Computed values

Compound & Symmetry & Case & Method & Mean atomic volume [Å3/atom] & expt. \\
\hline
Al1 Ga3 Ge2 O8 & #1 & - & MACE-MPA-0 (machine-learned potential) & 15.3 & - \\
intermetallic Zr$_{3}$Fe & #62 & - & r2SCAN & 20.2 & Zr3Fe (Cmcm): volume 20.09 Å³/atom (diffraction) \\
intermetallic Nb$_{8}$Ag$_{3}$Pd & #12 & - & r2SCAN+SOC & 17.4 & - \\
Heusler MnCo$_{2}$Si & #225 & - & MACE-MPA-0 (machine-learned potential) & 11.0 & volume 11.09 Å³/atom (diffraction) \\
intermetallic PtAu$_{2}$Cu$_{9}$ & #164 & - & r2SCAN & 12.8 & - \\
Be1 C1 N2 & #122 & - & PBEsol & 9.3 & - \\
Y3SnC & Pm-3m & - & PET-OMat-S (machine-learned potential) & 23.3 & - \\
Y8Te3 & R-3m & - & r2SCAN & 32.5 & - \\
TiW$_{2}$Mn$_{4}$B$_{4}$ (titanium tungsten manganese boride) & #139 & - & r2SCAN & 10.4 & - \\
Cd4 S3 Te3 Zn2 & #8 & +0.5% biaxial strain in the (001) plane & Stillinger-Weber (force field) & 27.2 & - \\
NbPd2 & Immm & -3% biaxial strain in the (100) plane & PET-OMat-S (machine-learned potential) & 15.6 & - \\
ScV3Ir12 & Im-3m & - & SOGGA & 13.8 & - \\
As1 Cu1 Li2 S4 & #121 & - & HSE06 & 19.4 & - \\
Ca2Ir3Ga5 & Ibam & - & r2SCAN & 18.0 & - \\
Cd$_{2}$PdF$_{8}$ (cadmium palladium fluoride) & #12 & - & r2SCAN & 13.5 & - \\
PtSi3P2 & P1 & - & r2SCAN & 17.1 & - \\